Computed values

C3H3N3S3 (P-1) by HSE06+D3(BJ) → cell volume per atom 13.4 Å3/atom; vs experimental value: volume = 13.54 Å³/atom (173 K, diffraction)
rhombohedral Sc$_{3}$MnLi$_{4}$S$_{8}$ (R$\bar{3}$m) by r2SCAN → cell volume per atom 17.5 Å3/atom
Nb3WO6 (R3) by PET-OMAD-S (machine-learned potential) → cell volume per atom 11.1 Å3/atom
monoclinic BiNiNb$_{2}$ (P2$_{1}$/m) by r2SCAN → cell volume per atom 18.3 Å3/atom
rhombohedral Zr$_{5}$C$_{4}$ (R$\bar{3}$m) by r2SCAN → cell volume per atom 14.6 Å3/atom
orthorhombic ZnBa$_{2}$S$_{3}$ (Pnma) by r2SCAN+rVV10 → cell volume per atom 26.4 Å3/atom; vs experimental value: volume = 26.74 Å³/atom (diffraction)
triclinic Al$_{3}$Mg$_{8}$ (P$\bar{1}$) by r2SCAN → cell volume per atom 21.1 Å3/atom
hexagonal Au$_{4}$PdSr (P$\bar{6}$m2) by optB86b-vdW → cell volume per atom 20.6 Å3/atom
Sr4In6O12Te (I-43m) by PBEsol → cell volume per atom 23.1 Å3/atom
cubic GaCuLaMg (F$\bar{4}$3m) by r2SCAN → cell volume per atom 21.4 Å3/atom
Ti3Sn2O10 (Cmm2) by r2SCAN → cell volume per atom 11.1 Å3/atom
elpasolite ScNaRb$_{2}$F$_{6}$ by r2SCAN → cell volume per atom 15.7 Å3/atom
Mn2Au2Te (P21/m) by r2SCAN+rVV10 → cell volume per atom 19.5 Å3/atom
HeNi4P12 (Im-3) by r2SCAN → cell volume per atom 14.0 Å3/atom
monoclinic Ti$_{2}$MnS$_{6}$ (C2/m) by r2SCAN → cell volume per atom 20.4 Å3/atom
Nb2WAu2 (I4/mmm) by HSE06 → cell volume per atom 17.0 Å3/atom
cubic Au$_{4}$S (P$\bar{4}$3m) by r2SCAN+rVV10 → cell volume per atom 19.8 Å3/atom
rock-salt ZnO (Fm-3m), +1.5% uniaxial strain along [001] by PBEsol → cell volume per atom 9.7 Å3/atom; vs experimental value: unstrained ZnO (P63mc): volume = 11.90 Å³/atom (298 K, diffraction)
orthorhombic Mo$_{2}$ZrO$_{7}$ (Cmmm) by r2SCAN+rVV10 → cell volume per atom 12.9 Å3/atom
monoclinic ZnCu$_{2}$SiO$_{4}$ (C2/m) by MACE-MPA-0 (machine-learned potential) → cell volume per atom 10.9 Å3/atom
Ga4AlSb5 (Cm), -0.8% biaxial strain in the (11-20) plane by PBEsol → cell volume per atom 28.4 Å3/atom
SrCoZnGa2 (P4/mmm) by r2SCAN → cell volume per atom 19.7 Å3/atom
Pb3Cd4Te5F4 (P-4m2) by r2SCAN+rVV10 → cell volume per atom 26.9 Å3/atom
orthorhombic C$_{5}$H$_{4}$NI (Fdd2) by r2SCAN+rVV10 → cell volume per atom 12.7 Å3/atom; vs experimental value: volume = 13.40 Å³/atom (143 K, diffraction)